Simulation summary

When monoclinic CaScFe2Si2C (Cm) is calculated with r²SCAN, the heat of formation is -0.43 eV/atom.
When LuMn6Sn6 (P6/mmm) is calculated with r²SCAN, the bulk modulus B is 65 GPa.
We ran r²SCAN+U and HSE06 on CuMg14NiO16 (P4/mmm) and found that its optical dielectric constant is 3.26, its lattice contribution to the permittivity ε_latt is 6.79, its refr. index is 1.80, its Δn is 0.042, its below-gap reflectance is 0.082 and its optical polarizability is 30.4 Å³ per formula unit.
When Rb4P21I (Cmcm) is calculated with r²SCAN+rVV10, the volume is 27.4 Å^3/atom. In the lab, Rb4P21I (Cmcm) shows a volume of 27.29 Å³/atom (diffraction).